First-principles data

compound; space group; case; measured; method; remark; result
GeV₂O₆(01-1) slab; P-1, #2; top layer a half layer of O, then VO; -; r²SCAN; -; E_surf 0.47 J/m²
Rh₆Pt intermetallic; C2/m, #12; -; -; MS1; -; E_form -0.02 eV atom⁻¹
cubic spinel cadmium indate; -; (111) plane strained biaxially by -2.4%; -; DD-RSH-CAM; -; calculated band gap 3.77 eV
Rb₂Ag₄S₃ (rubidium silver sulfide); C2/m, #12; barium substitutional on rubidium; -; HSE; -; "(+/0) level relative to the valence band maximum 0.92 eV; (+/0) level's depth below the conduction band minimum 0.02 eV"
BiNO₄; Aem2, #39; neutral oxygen vacancy defect (site 1 of 3), 48 atoms per supercell, pure elements as reference; -; rVV10; -; formation energy E_f 3.72 eV
Ta2Se3; P21/m; -; -; r²SCAN; -; "elastic stiffness constant C11 103 GPa; elastic stiffness constant C12 39.2 GPa; elastic stiffness constant C13 46.1 GPa; elastic stiffness constant C22 154 GPa; elastic stiffness constant C23 59.3 GPa; elastic stiffness constant C33 151 GPa"
CaFeO₂ (calcium iron oxide); I4₁/amd, #141; -; -; r2SCAN+U; -; incompressibility 135 GPa
NaCuZrTeSe₂; Cmcm, #63; -; -; r²SCAN; -; "perceptual lightness L* 68; a* coordinate in CIELAB color space -5; colour coordinate b* 2; C* 6"
TaV₂W₃ intermetallic; Amm2, #38; -; -; r2SCAN+SOC; -; mean atomic volume 15.3 Å3/atom
scandium selenite; P6₃/m, #176; nitrogen substitutional on oxygen, site multiplicity 6, Wyckoff letter h, frac. coords 0.13 0.51 0.25; -; r2SCAN with HSE06 band edges; -; "(+/0) level relative to the valence band maximum 0.84 eV; (+/0) level's depth below the conduction band minimum 4.87 eV; (0/-) level relative to the valence band maximum 2.46 eV; (0/-) level's depth below the conduction band minimum 3.25 eV"
Hf₂CuSi₄ (hafnium copper silicide); Cmcm, #63; (150) surface plane; -; r²SCAN; -; E_surf 1.86 J/m²
Na2AgPO4; I-42m; -; -; MACE-MPA-0 (machine-learned potential); -; "C44 22.77 GPa; Poisson's ratio (Voigt–Reuss–Hill average) 0.365; longitudinal sound velocity v_l (polycrystalline) 4.784 km s⁻¹; polycrystalline transverse sound velocity 2.208 km s⁻¹; Debye characteristic temperature from elastic data 305.7 K"
Ga₅As₃Se₃; Pmm2, #25; arsenic-on-selenium antisite, site multiplicity 2, Wyckoff letter h, frac. coords 0.5 0.35 0.28; -; r2SCAN+rVV10 with HSE06 band edges; further charges may be stable; emission bandwidth at room temperature for electron capture by a center of charge 0 0.34 eV
BaAl₄O₇ (barium aluminum oxide); Pnma, #62; potassium substitutional on barium, at the allowed chemical potentials that minimize its formation energy; -; r2SCAN with HSE06 band edges; further charges may be stable; "formation energy in the 0 charge state with the Fermi level at the valence band maximum 1.54 eV; formation energy in the -1 charge state with the Fermi level at the valence band maximum 3.13 eV"
ZnNiCrO(PO4)2; Pnma; -; -; r2SCAN+U; -; E_form -2.12 eV atom⁻¹
Ni(111)/TiO₂(101) (rutile type) stack; -; -; -; r2SCAN+rVV10; -; equilibrium interfacial distance d_0 1.65 Å
Cs₃MgF₅ (cesium magnesium fluoride); P4/mmm, #123; -; -; r²SCAN; -; E_form -3.23 eV atom⁻¹
CoPd; Cmmm; -; CoPd (alloy, Fm-3m): saturation moment per atom = 1.165 μB (magnetic induction); r²SCAN; -; net magnetization 1.21 μB/atom
Na₂PdSe₂ (sodium palladium selenide); Cmc2₁, #36; -; -; r²SCAN; signs depend on the cell's orientation; "SHG coefficient d31 56.7 pm/V; SHG coefficient d33 11.0 pm/V; SHG coefficient d32 -5.02 pm/V"
triclinic magnesium pyroborate; -; oxygen interstitial; -; HSE; -; "(+/0) level relative to the valence band maximum 0.46 eV; (+/0) level's depth below the conduction band minimum 6.72 eV; (0/2-) level relative to the valence band maximum 2.35 eV; (0/2-) level's depth below the conduction band minimum 4.82 eV"
Y3ZrRh4; P4/mmm; -; -; r²SCAN; -; high-energy cut-off of the phonon spectrum 28 meV
Ba₄CuAgSi₆ (barium copper silver silicide); Fmm2, #42; -; -; SevenNet-0 (machine-learned potential); -; incompressibility 48 GPa
Sr4O(SeO3)Se2; Pm; N on O's site, site 2c at 0.18 0.14 0.36, in the growth that favours it most; -; r2SCAN with HSE06 band edges; further charges may be stable; "formation energy in the 0 charge state with the Fermi level at the valence band maximum 3.22 eV; formation energy in the -1 charge state with the Fermi level at the valence band maximum 4.02 eV"
CaHfN₂ (calcium hafnium nitride); R-3m, #166; -; -; HSE; -; "electronic part of the relative permittivity (ε_el) 7.17; refr. index 2.68; double refraction 0.235; R (below E_g) 0.208; electronic polarizability 8.35 Å³ per formula unit"
CsPtHCl6; P1; -; -; r2SCAN+rVV10; -; "energy above the ground-state hull 55 meV per atom; cohesive energy E_c 2.96 eV atom⁻¹; mass density 3.69 g/cm3; formation energy with SOC -1.066 eV atom⁻¹"
Nb6AlSi2C3; Cmcm; -; -; MACE-MPA-0 (machine-learned potential); -; mean atomic volume 14.2 Å3/atom
Ga₂GeBr₆Cl₂; P-3, #147; -; -; r2SCAN+rVV10; -; calculated smallest direct band-gap energy E_g,dir 3.09 eV
C2H4CdCl2N4; P21/c; -; -; r2SCAN+rVV10 shifted to the HSE06 gap; -; "long-wavelength refractive index 1.79; electronic part of the relative permittivity (ε_el) 3.22; n(589 nm) 1.82; Δn (long-wavelength limit) 0.290; Δn at 589 nm 0.312; Abbe number V_d 37"
Zr₂Ta₄C₃As₃; C2/c, #15; -; -; r²SCAN; -; "per-atom electron population of the occupied Zr(4d) states 3.0; per-atom electron population of the occupied Ta(5d) states 3.9; Ta 5d-band center vs. E_F (occupied states) -3.77 eV; per-atom electron population of the occupied C(2p) states 3.3; C 2p-band center vs. E_F (occupied states) -4.57 eV; per-atom electron population of the occupied As(4s) states 1.5"
PtAgSn₂ intermetallic; P-3m1, #164; -; -; r²SCAN; -; "width of the energy range where the principal components of Re ε differ in sign 0.00 eV; average interband contribution to Im(ε) in the 800–2500 nm range 39"
Cmcm Pd3S(001) on P4/nmm Ba2OTe(001); -; -; -; r2SCAN+rVV10; -; "minimum interfacial distance 2.61 Å; interface dipole 1.61 eV"
Sr₃BiAs (strontium bismuth arsenide); Pmmn, #59; -; -; r2SCAN+rVV10; -; mean atomic volume 35.9 Å3/atom